Calculated properties

MoₓCr₁₋ₓTe₂ (x = 0.625) (P6₃/mmc), random substitutional alloy
functional: hybrid DFT (HSE06)
theoretical band gap: 0.2 eV

AuIn₄Rh₅ (P4/mmm), substitutional Ag on the Rh site (AgRh) (next to 8 In and 6 Rh), on 1 of 20 sublattice sites
functional: DFT-PBEsol
density of states within about 0.4 eV of the Fermi level: 0.572 states/eV per atom

H₃LuRu (Cmcm)
functional: hybrid DFT (HSE06)
theoretical least direct gap: 1.10 eV
theoretical band gap with spin-orbit coupling: 0.92 eV

ReS₄Ti (R3m)
functional: rev-vdW-DF2
density of states within about 0.2 eV of the Fermi level: 0.751 states/eV per atom

glassy Hf-Y-O (cation ratio Hf:Y = 52:48)
functional: r²SCAN+rVV10
remark: a learned potential made the glass; this method failed its lab check; its conductivities tend to be low
Allen-Feldman thermal conductivity at 300 K: 0.869 W/(m K)
thermal diffusivity at 300 K: 0.352 mm²/s

Ag₂CaMg₃ (P6₃/mmc)
functional: DFT (r2SCAN)
wavelength (dip in reflectance): 520 nm
reflectance (dip in reflectance): 72 %

NiO₆RuY₂ (P2₁/c)
functional: r²SCAN+U
site moments (Ni): 1.64 μB
site moments (Ru): -1.07 μB

BGO (bismuth germanate)
functional: DFT (r2SCAN)
energy of formation: -1.6 eV per atom

Br₇INb₃ (P3m1)
functional: r²SCAN+rVV10
sizes of spin moments (with spin-orbit coupling, Nb): 0.18 μB

Ge₆Mo₂NbPt₂ (Cm)
functional: DFT (r2SCAN)
density of states within about 0.4 eV of the Fermi level: 0.510 states/eV per atom

kyanite (Al₂O₅Si), substitutional B on the Si site (BSi), site multiplicity 2, Wyckoff letter i, coordinates 0.21, 0.7, 0.07
functional: r²SCAN with HSE06 band edges
remark: further charges may be stable
emission width at 300 K (electron capture at charge 0): 0.93 eV

anti-bixbyite Mg₃Sb₂
functional: r²SCAN+rVV10
volume: 29 Å³ per atom
measured: Mg3Sb2 (P-3m1): volume 26.18 Å³/atom (diffraction)

CuGa2O4 (P21/m)
functional: r²SCAN+U+rVV10
net moment: 0.0 μB per atom

C₁₅H₁₄BrNO (P1)
functional: r²SCAN+rVV10
theoretical band gap: 2.4 eV

Pb₄SSe₃ (P1̄), substitutional Sb on the S site (SbS), on 1 of 4 sublattice sites
functional: PET-OMAD-S (machine-learned potential)
substitution energy: 1.5 eV

CoLa₄LiO₈ (Cmmm)
functional: r²SCAN+U
electron density of states mass: 17 m_e
effective density of conduction states at 300 K: 1.7e+21 per cm³
distance to the next conduction band of its spin: 0.07 eV
hole mass: 6.1 m_e
hole density of states mass: 7.9 m_e
effective density of valence states at 300 K: 5.5e+20 per cm³